DFT results

PET-MAD-S 1.6 (machine-learned potential) predicts that MgCd2Zn2O5 (R3m) (remark: without LO-TO splitting) has an ω_max(Γ) of 623 1/cm.
r2SCAN+rVV10 gives K3NbSe4 (Pnma) (remark: without LO-TO splitting) an ω_max(Γ) of 337 1/cm.
PET-OMat-S+D3(BJ) (machine-learned potential) predicts that triclinic C9H5F3MoO3 (P1) (under 2 GPa pressure) (remark: without LO-TO splitting) has an ω_max(Γ) of 3226 1/cm. In the lab, C9H5F3MoO3 (P1) at ambient pressure shows a highest zone-centre phonon of 3126 cm⁻¹ (ATR infrared spectroscopy).
SevenNet-l3i5 (machine-learned potential) predicts that Pb5Ge3O8 (I4mm) (remark: without LO-TO splitting) has an ω_max(Γ) of 497 1/cm.
r2SCAN predicts that triclinic Y3(BO3)S3 (P-1) (remark: without LO-TO splitting) has an ω_max(Γ) of 1310 1/cm.
r2SCAN predicts that hexagonal TiCuSn (P6_3mc) (remark: without LO-TO splitting) has an ω_max(Γ) of 236 1/cm.
PET-OMat-S (machine-learned potential) gives monoclinic Co4Pd3Pt2 (C2/m) (remark: without LO-TO splitting) an ω_max(Γ) of 219 1/cm.
PET-OMat-S (machine-learned potential) gives rhombohedral In2Al3BN6 (R3) (remark: without LO-TO splitting) an ω_max(Γ) of 1048 1/cm.
r2SCAN gives tetragonal Cd2SnGeP4 (I-4) (remark: without LO-TO splitting) an ω_max(Γ) of 366 1/cm.
PBEsol predicts that orthorhombic NbZrTa2N4 (Pmm2) (remark: without LO-TO splitting) has an ω_max(Γ) of 664 1/cm.
vdW-DF3-opt2 gives trigonal BiTeI (P3m1) (remark: without LO-TO splitting) an ω_max(Γ) of 148 1/cm. In experiments on BiTeI (P3m1), the highest zone-centre phonon is 150 cm⁻¹ (trigonal layered ambient-pressure phase, single crystal, polarised Raman spectroscopy).
PBEsol gives trigonal HgZnSSe (P3m1) (remark: without LO-TO splitting) an ω_max(Γ) of 273 1/cm.